r2SCAN meta-GGA gives Zr3TiNb3N8 (space group R-3m) an energy above hull of 61 meV/atom, a cohesive energy of 6.87 eV/atom, a states at Fermi level of 0.42 per eV per atom, an unenhanced Sommerfeld coefficient of 14.7 mJ/(mol K²) and a density of 6.81 g/cm³. r2SCAN meta-GGA predicts that the Mn-Rh-Ir compound Mn3Rh12Ir (space group P4/mmm) has an energy above hull of 14 meV/atom, a cohesive energy of 5.30 eV/atom, a states at Fermi level of 1.01 per eV per atom, an unenhanced Sommerfeld coefficient of 38.2 mJ/(mol K²), a density of 12.01 g/cm³ and a formation energy with spin-orbit coupling of -0.172 eV/atom. Experimentally, RuB2 (Pmmn) has a Sommerfeld coefficient of 1.65 mJ/(mol K²) (from 0.085 to 3 K, from the heat capacity, on a polycrystal). r²SCAN with the coupling to phonons gives ReB2-type ruthenium diboride (spin-orbit: if heavy) a Sommerfeld coefficient γ in r2SCAN, with any correction for spin-orbit coupling of 4.86 mJ/(mol K²). In the lab, SnSe (Pnma) shows a cohesive energy of 619 kJ/mol, or 3.21 eV per atom (heats of formation) and a density of 6.179 g/cm³ (273 K). In the lab, SnSe (SOL-B) shows a formation enthalpy of -22.6 kcal/mol (298 K). r²SCAN+rVV10 predicts that rock-salt stannous selenide (SnSe) has an energy above hull of 40 meV/atom, a cohesive energy of 3.52 eV/atom, a states at Fermi level of 0.013 per eV per atom, an unenhanced Sommerfeld coefficient of 0.06 mJ/(mol K²), a density of 6.13 g/cm³ and a formation energy with spin-orbit coupling of -0.428 eV/atom. a learned potential, harmonic, on a structure that the potential relaxed and DFT didn't predicts that cesium lithium titanium sulfide (CsLi3TiS4) (space group R3m) has a ratio of the lowest phonon gap's upper edge to its lower (1 if there is no gap) by a learned potential of 1.21, a zero-point energy by a learned potential of 41.0 meV per atom and a vibrational entropy at 298 K by a learned potential of 273.6 J/(mol K). r2SCAN meta-GGA gives Cu6Zn3Ga (space group P21/m) an energy above hull of 17 meV/atom, a cohesive energy of 3.15 eV/atom, a states at Fermi level of 0.26 per eV per atom, an unenhanced Sommerfeld coefficient of 6.1 mJ/(mol K²) and a density of 8.70 g/cm³. r2SCAN meta-GGA gives LaRhIn3 (space group Pnma) an energy above hull of 37 meV/atom, a cohesive energy of 3.96 eV/atom, a states at Fermi level of 0.52 per eV per atom, an unenhanced Sommerfeld coefficient of 6.10 mJ/(mol K²) and a density of 8.10 g/cm³. r2SCAN meta-GGA predicts that Sr2Ga7Si (space group P-4m2) has an energy above hull of 44 meV/atom, a cohesive energy of 3.23 eV/atom, a states at Fermi level of 0.20 per eV per atom, an unenhanced Sommerfeld coefficient of 4.7 mJ/(mol K²) and a density of 5.51 g/cm³. r2SCAN meta-GGA gives the Y-Ag-Hg compound Y2AgHg (space group Fm-3m) an energy above hull of 0.0 meV/atom, a cohesive energy of 3.36 eV/atom, a states at Fermi level of 0.75 per eV per atom, an unenhanced Sommerfeld coefficient of 7.04 mJ/(mol K²), a density of 8.20 g/cm³ and a formation energy with spin-orbit coupling of -0.502 eV/atom. r2SCAN meta-GGA predicts that PdPt3Ge4 (space group Pm) has an energy above hull of 0.0 meV/atom, a cohesive energy of 5.05 eV/atom, a states at Fermi level of 0.25 per eV per atom, an unenhanced Sommerfeld coefficient of 4.64 mJ/(mol K²), a density of 12.46 g/cm³ and a formation energy with spin-orbit coupling of -0.443 eV/atom. r2SCAN meta-GGA gives RbH3FPO4 (space group Pna21) an isochoric heat capacity (50 K) of 52 J/(mol K), an isochoric heat capacity (100 K) of 80 J/(mol K), an isochoric heat capacity (200 K) of 112 J/(mol K), an isochoric heat capacity (298 K) of 137 J/(mol K), an isochoric heat capacity (600 K) of 188 J/(mol K) and an isochoric heat capacity (1000 K) of 217 J/(mol K). r2SCAN meta-GGA predicts that the Ba-Sr-Pd compound Ba3SrPd (space group Pm-3m) has an energy above hull of 34 meV/atom, a cohesive energy of 2.66 eV/atom, a states at Fermi level of 0.77 per eV per atom, an unenhanced Sommerfeld coefficient of 9.10 mJ/(mol K²) and a density of 3.83 g/cm³. PBEsol+DMFT predicts that the Mg-La-Co-Al compound MgLaCoAl2 (space group P4/mmm) has an electronic heat capacity coefficient γ of 3.895 mJ/(mol K²). r2SCAN meta-GGA predicts that zirconium titanium palladium oxide (ZrTi2PdO) (space group I4/mcm) has an energy above hull of 15 meV/atom, a cohesive energy of 5.85 eV/atom, a states at Fermi level of 0.59 per eV per atom, an unenhanced Sommerfeld coefficient of 6.95 mJ/(mol K²) and a density of 6.98 g/cm³. r2SCAN meta-GGA predicts that the La-Pd-Cu compound La6PdCu (space group I4/mmm) has an energy above hull of 41 meV/atom, a cohesive energy of 4.17 eV/atom, a states at Fermi level of 1.04 per eV per atom, an unenhanced Sommerfeld coefficient of 19.60 mJ/(mol K²) and a density of 6.67 g/cm³. r2SCAN meta-GGA predicts that the Cr-Rh-Ir compound Cr4RhIr (space group F-43m) has an energy above hull of 219 meV/atom, a cohesive energy of 4.33 eV/atom, a states at Fermi level of 0.54 per eV per atom, an unenhanced Sommerfeld coefficient of 7.62 mJ/(mol K²), a density of 11.47 g/cm³ and a formation energy with spin-orbit coupling of 0.086 eV/atom. r2SCAN meta-GGA gives magnesium platinum antimonide (Mg2Pt5Sb) (space group Pbam) an energy above hull of 0.0 meV/atom, a cohesive energy of 4.97 eV/atom, a states at Fermi level of 0.43 per eV per atom, an unenhanced Sommerfeld coefficient of 8.00 mJ/(mol K²), a density of 14.92 g/cm³ and a formation energy with spin-orbit coupling of -0.630 eV/atom. r2SCAN meta-GGA gives the Au-Zn compound Au13Zn3 (space group P4mm) an energy above hull of 12 meV/atom, a cohesive energy of 3.16 eV/atom, a states at Fermi level of 0.26 per eV per atom, an unenhanced Sommerfeld coefficient of 9.8 mJ/(mol K²), a density of 16.94 g/cm³ and a formation energy with spin-orbit coupling of -0.106 eV/atom. r2SCAN meta-GGA predicts that calcium rhodium boride (CaRh3B2) (space group P6/mmm) has an isochoric heat capacity (50 K) of 24.0 J/(mol K), an isochoric heat capacity (100 K) of 65.4 J/(mol K), an isochoric heat capacity (200 K) of 107.4 J/(mol K), an isochoric heat capacity (298 K) of 126.0 J/(mol K), an isochoric heat capacity (600 K) of 142.8 J/(mol K) and an isochoric heat capacity (1000 K) of 147.0 J/(mol K). r2SCAN meta-GGA gives yttrium aluminum germanide (YAl2Ge) (space group P4/mmm) an energy above hull of 133 meV/atom, a cohesive energy of 4.21 eV/atom, a states at Fermi level of 0.33 per eV per atom, an unenhanced Sommerfeld coefficient of 3.16 mJ/(mol K²) and a density of 4.61 g/cm³. r2SCAN meta-GGA predicts that manganese scandium indium sulfide (MnScInS4) (space group Imma) has an isochoric heat capacity (50 K) of 41.3 J/(mol K), an isochoric heat capacity (100 K) of 95.2 J/(mol K), an isochoric heat capacity (200 K) of 144.9 J/(mol K), an isochoric heat capacity (298 K) of 159.6 J/(mol K), an isochoric heat capacity (600 K) of 170.8 J/(mol K) and an isochoric heat capacity (1000 K) of 172.9 J/(mol K). r2SCAN meta-GGA predicts that calcium rhodium iridium arsenide (Ca2Rh3IrAs4) (space group P-4m2) has an energy above hull of 62 meV/atom, a cohesive energy of 4.70 eV/atom, a states at Fermi level of 0.43 per eV per atom, an unenhanced Sommerfeld coefficient of 10.0 mJ/(mol K²), a density of 8.19 g/cm³ and a formation energy with spin-orbit coupling of -0.786 eV/atom. PBEsol+DMFT predicts that Al2Co2RhRuTa2 (space group P-4m2) has an electronic heat capacity coefficient γ of 36.216 mJ/(mol K²). PBEsol+DMFT gives the Ta-Nb-Co-Mo compound Ta2NbCo2Mo4 (space group C2/m) an electronic heat capacity coefficient γ of 32.328 mJ/(mol K²). PBEsol+DMFT predicts that palladium lithium silver oxide (Pd3LiAg2O6) (space group P2/m) has an electronic heat capacity coefficient γ of 9.72 mJ/(mol K²). DFT (PBEsol) predicts that CuSiAsS (space group R3m) has a lowest optical phonon at the zone centre (negative if imaginary) of 70.46 cm⁻¹, a mean linear thermal expansion coefficient at 300 K of 7.103 10⁻⁶/K, a thermal expansion coefficient across the c axis at 300 K of 6.111 10⁻⁶/K, a thermal expansion coefficient along the c axis at 300 K of 9.086 10⁻⁶/K, a mean Grüneisen parameter at 300 K of 0.949 and a heat capacity at constant pressure at 300 K of 88.32 J/(mol K). r²SCAN+rVV10 predicts that SrCuThSe4 (space group P21/m) has an energy above hull of 13 meV/atom, a cohesive energy of 4.93 eV/atom, a states at Fermi level of 0.08 per eV per atom, an unenhanced Sommerfeld coefficient of 1.26 mJ/(mol K²), a density of 6.71 g/cm³ and a formation energy with spin-orbit coupling of -1.608 eV/atom. r2SCAN meta-GGA predicts that the W-Pd-Ag compound WPd5Ag2 (space group I4/mmm) has an energy above hull of 46 meV/atom, a cohesive energy of 4.32 eV/atom, a states at Fermi level of 0.77 per eV per atom, an unenhanced Sommerfeld coefficient of 14.48 mJ/(mol K²), a density of 12.5 g/cm³ and a formation energy with spin-orbit coupling of -0.044 eV/atom. PET-OMAD-S (machine-learned potential) predicts that magnesium scandium hafnium oxide (MgSc2HfO6) (space group R-3) has a lowest optical phonon at the zone centre (negative if imaginary) of 128.1 cm⁻¹, a mean linear thermal expansion coefficient at 300 K of 7.442 10⁻⁶/K, a mean Grüneisen parameter at 300 K of 0.904, a heat capacity at constant pressure at 300 K of 192.1 J/(mol K) and an entropy at 298.15 K of 171.0 J/(mol K). r2SCAN meta-GGA predicts that palladium gallium arsenide (Pd4GaAs) (space group Pnma) has an energy above hull of 8 meV/atom, a cohesive energy of 4.21 eV/atom, a states at Fermi level of 0.22 per eV per atom, an unenhanced Sommerfeld coefficient of 3.06 mJ/(mol K²) and a density of 10.39 g/cm³. r²SCAN, harmonic gives strontium rhodium antimonide (Sr3Rh2Sb2) (space group Pbcm) a vibrational entropy at 298 K by r2SCAN of 293.3 J/(mol K), a highest phonon at Γ without the LO shift by r2SCAN of 194 cm⁻¹, a most imaginary phonon (negative, or 0 if there is none) by r2SCAN of 0 cm⁻¹, a lowest optical phonon at Γ (negative if imaginary) by r2SCAN of 45 cm⁻¹, a mean phonon frequency by r2SCAN of 114 cm⁻¹ and a zero-point energy by r2SCAN of 21.2 meV per atom. r2SCAN meta-GGA gives lutetium iridium silicide (LuIrSi) (space group Pnma) an energy above hull of 0.0 meV/atom, a cohesive energy of 6.56 eV/atom, a states at Fermi level of 0.28 per eV per atom, an unenhanced Sommerfeld coefficient of 2.01 mJ/(mol K²), a density of 12.87 g/cm³ and a formation energy with spin-orbit coupling of -1.182 eV/atom.